Computed values

r²SCAN+rVV10 gives the (111) surface plane of HfRhCu2 (I4/mmm, no. 139) a work function of 4.41 eV.

r²SCAN+U gives the (11-20) surface of MnPdTeO6 (P312) (on: cation) (remark: with the H2O split) an adsorption energy of H2O on a metal or metalloid ion of -1.93 eV and an adsorption energy of H2O on a metal or metalloid ion less that of NH3 of -0.28 eV.

HSE06 gives SrTaNiAs2 (F222, no. 22) a volume of 20.7 Å³ per atom.

r²SCAN gives Eu2BN2Br (R-3m) (at 300 K) a lattice thermal conductivity within one 100 nm grain (a) of 4.4 W/(m K), a lattice thermal conductivity within one 100 nm grain (b) of 4.4 W/(m K) and a lattice thermal conductivity within one 100 nm grain (c) of 1.9 W/(m K).

r²SCAN+U predicts that NiVO3 (P-1, no. 2) (at 600 K) has a lattice thermal conductivity of 5.8 W/(m K), an isotopically pure lattice thermal conductivity of 5.9 W/(m K), a lattice thermal conductivity in 100 nm grains of 4.5 W/(m K), a lattice thermal diffusivity of 1.5 mm²/s, an isochoric heat capacity of 3.89 MJ/(m³ K) and a heat capacity weighted anharmonic linewidth percent of frequency of 4.2.

r²SCAN+rVV10 gives C14H12O2Se (C2/c, no. 15) a distance to the next valence band of 0.00 eV.

HSE06 predicts that pyrite-type platinic oxide has a mean electron effective mass of 0.51 electron masses.

r²SCAN+rVV10 gives Hf3Te5 (C2/m, no. 12) a volume of 28.6 Å³ per atom.

r²SCAN with HSE06 band edges predicts that the interface between Zr2Ga and GaSb (100) (remark: this method failed its lab check) has an electron barrier of 0.34 eV and a hole barrier of 0.20 eV.

r²SCAN predicts that Ta4CoRh (P4/mcc) has an absorption of a small sphere in water (400 to 700 nm) of 11 μm²/μm³ and an absorption of a small sphere in water (700 to 1350 nm) of 3.3 μm²/μm³.

r²SCAN gives Y2MgRu2 (C2/c, no. 15) a site moments (Ru) of 0.38 μB.

HSE06 predicts that TaFeRh2 (P4/mmm, no. 123) (remark: doubtful) has a lowest optical phonon at the zone centre (negative if imaginary) of 126.4 cm⁻¹.

SCAN gives Sc2BiSbSe2 (P4mm, no. 99) (remark: doubtful: it includes the strain energy of another functional's geometry) an energy of mixing from ScSbSe and ScBiSe in the P4/nmm structure of 3.985 meV/atom.

GGA-PBEsol predicts that the (010) surface plane of Mn2Fe3Al3 (Immm, no. 71) (7.9 Å film) (remark: doubtful) has a net magnetic moment of 0.36 μB per atom.

r²SCAN predicts that CaYPt4In2 (P-6m2, no. 187) has an electrons per atom (filled shells, Y 4d) of 2.0, a band centre from the Fermi level (filled shells, Y 4d) of -2.96 eV, an electrons per atom (filled shells, Pt 5d) of 9.1, a band centre from the Fermi level (filled shells, Pt 5d) of -3.07 eV, an electrons per atom (filled shells, In 5s) of 1.3 and a band centre from the Fermi level (filled shells, In 5s) of -6.08 eV.

r²SCAN gives MgZnS2 (P-4m2, no. 115) a mean linear thermal expansion (1000 K) of 7.6 ppm/K and a mean linear thermal expansion (1300 K) of 7.7 ppm/K.

HSE06 predicts that Na2H2ClF3 (Pm, no. 6) (+4.5% biaxial strain in the (001) plane) has a lowest optical phonon at the zone centre (negative if imaginary) of 57.90 cm⁻¹.

r²SCAN+U predicts that Ba5Cr3O13 (P21, no. 4) has an electrons per atom (filled shells, Ba 5p) of 5.9, a band centre from the valence band top (filled shells, Ba 5p) of -12.08 eV, an electrons per atom (filled shells, Cr 3d) of 3.9, a band centre from the valence band top (filled shells, Cr 3d) of -5.52 eV, an electrons per atom (filled shells, O 2p) of 4.9 and a band centre from the valence band top (filled shells, O 2p) of -4.06 eV.

r²SCAN predicts that RuGa2 (Fddd, no. 70) (at 3 GPa) (remark: without LO-TO splitting) has a highest zone-center phonon frequency of 300 cm⁻¹.

CHGNet 0.3.0 (machine-learned potential) gives wurtzite zinc monosulfide (+1.5% biaxial strain in the (11-20) plane) a volume of 20.6 Å³ per atom. In the lab, unstrained ZnS (P63mc) shows a volume of 19.81 Å³/atom (diffraction).

r²SCAN gives Ca3Mg7Sn4 (C2/m, no. 12) a colour CIELAB (L*) of 79, a colour CIELAB (a*) of 1, a colour CIELAB (b*) of -3 and a colour CIELAB (C*) of 3.

r²SCAN+rVV10 with HSE06 band edges predicts that a native Hg interstitial (Hg_i) in Hg4BeSe5 (I-4, no. 82) (in the growth that favours it most) (remark: further charges may be stable) has a formation energy with Fermi level in mid gap of 0.98 eV.

GGA-PBEsol gives TiRh5 (Cmmm, no. 65) (at 15 GPa) a volume of 13.0 Å³ per atom.

r²SCAN+rVV10 gives WSe2 on Mo0.25W0.75Se2 a binding energy of 17.48 meV/Å², a spacing of 3.55 Å and an interface dipole of -0.022 eV.